Calculated properties

Crystal & Symmetry & Case & Theory & Remark & Result & measured \\
\hline
gallium orthovanadate (GaVO$_4$) & Cmcm, orthorhombic & interstitial H & r²SCAN with HSE06 band edges & - & zero phonon line (hole capture at charge 0) 3.30 eV; relaxation energy (hole capture at charge 0) 0.91 eV; mean phonon energy (hole capture at charge 0) 87 meV; lower bound on the Huang Rhys factor (hole capture at charge 0) 10.4; classical barrier to nonradiative capture (hole capture at charge 0) 1.59 eV; emission peak if radiative (hole capture at charge 0) 2.40 eV & - \\
ZrInBi & I4/mmm, tetragonal & - & r²SCAN+rVV10 & - & states at the Fermi level per eV per atom of its element (Zr 4d) 0.33; states at the Fermi level per eV per atom of its element (In 5s) 0.038; states at the Fermi level per eV per atom of its element (In 5p) 0.15; states at the Fermi level per eV per atom of its element (Bi 6s) 0.031; states at the Fermi level per eV per atom of its element (Bi 6p) 0.17 & - \\
Ca$_2$HgO$_2$Br$_2$ & C2/m, monoclinic & - & r2SCAN meta-GGA & - & elastic constant (C46) 7.0 GPa & - \\
NpRh$_3$H & Pm-3m, cubic & - & r2SCAN meta-GGA & - & reflectance (450 nm) 42 %; reflectance (550 nm) 43 %; reflectance (633 nm) 49 %; reflectance (650 nm) 50 % & - \\
Ca$_2$Rh$_3$Cu & R-3m, rhombohedral & - & PET-OMat-S (machine-learned potential) & - & lowest optical phonon at the zone centre (negative if imaginary) 95.89 cm⁻¹ & - \\
TbPtSn & Pnma, orthorhombic & - & r2SCAN meta-GGA & - & bulk modulus 119 GPa & - \\
CdSiN$_2$ & I-42d, tetragonal & - & r2SCAN meta-GGA & signs depend on the cell's orientation & Pockels coefficient (r63) -0.41 pm/V; Pockels coefficient (r41) -0.26 pm/V & - \\
CdHg$_2$Se$_2$Te & Cmc2$_1$, orthorhombic & - & GGA-PBEsol & - & lowest optical phonon at the zone centre (negative if imaginary) 20.62 cm⁻¹ & - \\
AgInTe2 & I-42d & - & QSGW & - & least direct gap by QSGW 1.34 eV & smallest direct gap = 1.12 eV (300 K, absorption) \\
a-Si$_{0.7}$Al$_{0.16}$Zr$_{0.14}$ON$_{0.61}$ & - & - & r²SCAN+rVV10 & a learned potential made the glass & Cahill-Pohl minimum thermal conductivity at 300 K 1.3 W/(m K); Cahill-Pohl minimum thermal conductivity at high temperature 1.6 W/(m K); longitudinal speed of sound 7.09 km/s; transverse speed of sound 4.02 km/s & - \\
Rb$_3$FeH$_6$ & Fm-3m, cubic & - & PBEsol+DMFT & - & largest lasting moment of a d shell in the paramagnet 1.140 μB; largest instantaneous moment of a d shell 1.631 μB & - \\
Cs$_2$Gd$_6$N$_2$Te$_7$ & C2/m, monoclinic & - & r²SCAN+rVV10 & - & elastic constant (C46) 0.7 GPa & - \\
PdZn & C2/m & - & r2SCAN meta-GGA & - & mean distance from the Zn site to its 12 nearest neighbours 2.729 Å & - \\
CaRuPdSi$_2$ & I-4m2, tetragonal & - & r2SCAN meta-GGA & - & unscreened plasma energy of free electrons 4.36 eV; least unscreened plasma energy over polarisations 4.07 eV; lowest plasmon 14.60 eV; plasmonic quality −ε1/ε2 at 633 nm 0.20; sunlight absorbed by an opaque piece 45 %; daylight through a 10 nm film 32 % & - \\
beta-dizinc pyrophosphate & - & - & r2SCAN meta-GGA & elastically unstable & elastic constant (C44) 80.7 GPa; elastic constant (C55) 64.3 GPa; elastic constant (C66) -5.0 GPa; elastic constant (C15) 29.8 GPa; elastic constant (C25) 19.4 GPa; elastic constant (C35) 24.2 GPa & - \\
Sr$_4$Cu$_2$O$_7$ & P2$_1$/c, monoclinic & - & HSE06 hybrid DFT & without LO-TO splitting & highest zone-center phonon frequency 716 cm-1 & - \\
lutetium disilicate (Lu$_2$Si$_2$O$_7$) & C2/m, monoclinic & - & r2SCAN meta-GGA & - & mean linear thermal expansion at 300 K 2.0 ppm/K; mean linear thermal expansion from 300 to 1000 K 3.2 ppm/K; fully quasi harmonic thermal expansion at 300 K 2.0 ppm/K; mean Gruneisen parameter at 300 K 0.41; thermal pressure at 300 K 0.93 MPa/K; zero point swelling 0.55 % of volume & linear thermal expansion coefficient = 5.4 10⁻⁶/K (polycrystal, 295 to 1523 K, dilatometry up to 1250 °C) \\
Y$_2$NpPuO$_8$ & Pmmm, orthorhombic & - & r2SCAN meta-GGA & - & electron density of states mass 3.1 m_e; effective density of conduction states at 300 K 1.4e+20 per cm³; distance to the next conduction band of its spin 0.01 eV; distance to the conduction bottom of the other spin 0.82 eV; hole mass 1.2 m_e; hole density of states mass 1.7 m_e & - \\
Ni(001) on In2O3(11−20) (corundum structure) & - & - & r²SCAN+rVV10 & this method failed a lab check: a work of adhesion's change between two substrates & work of separation 2.30 J/m²; work of adhesion (at most twice the metal's surface energy) 2.30 J/m²; contact angle 102 degrees & - \\
SrMoON$_2$ & Pmc2$_1$, orthorhombic & - & r²SCAN shifted to the HSE06 gap & - & calculated onset above band gap 0.37 eV; onset of direct absorption at 10 per μm 2.23 eV; direct absorption at 589 nm 4.2 per μm; efficiency of an ideal solar cell 0.5 μm thick by direct absorption 20.2 % & - \\
Sb$_2$TeSe$_2$ & R-3m, rhombohedral & valence-band holes & r²SCAN+SOC & The undoped crystal's own electrons and holes change the coefficient by 10 μV/K or more up to 10¹⁹ per cm³ at 600 K and up to 10²⁰ at 900 K, and the second set's often at heavier doping and lower temperature too. Those values, of which some even have their sign reversed, hang on the gap, and on giving electrons and holes the same relaxation time. r2SCAN usually makes a gap too narrow. HSE06 gives these bands a gap of 0.50 eV & Seebeck coefficient at 900 K (doping 1e+20 per cm³) 287 μV/K; Seebeck coefficient at 900 K (doping 1e+21 per cm³) 123 μV/K & - \\
RbMg(CO3)2 & C2/c & - & r2SCAN meta-GGA & - & plasma frequency 0.25 eV; rms Fermi velocity 0.68 ×10⁵ m/s; resistivity times mean free path 614 ×10⁻¹⁶ Ω m²; lowest plasma frequency 0.13 eV; highest plasma frequency 0.29 eV; resistivity times mean free path along best axis 462 ×10⁻¹⁶ Ω m² & - \\
K$_2$TiSi$_3$O$_9$ & R3, rhombohedral & - & HSE06 hybrid DFT & - & electronic permittivity 2.68; refractive index 1.64; birefringence 0.045; reflectance below the gap 0.059; electronic polarisability 18.5 Å³ per formula unit & - \\
Cd$_3$BeTe$_4$ & P-43m, cubic & - & r²SCAN0 & - & formation energy -0.6 eV/atom & - \\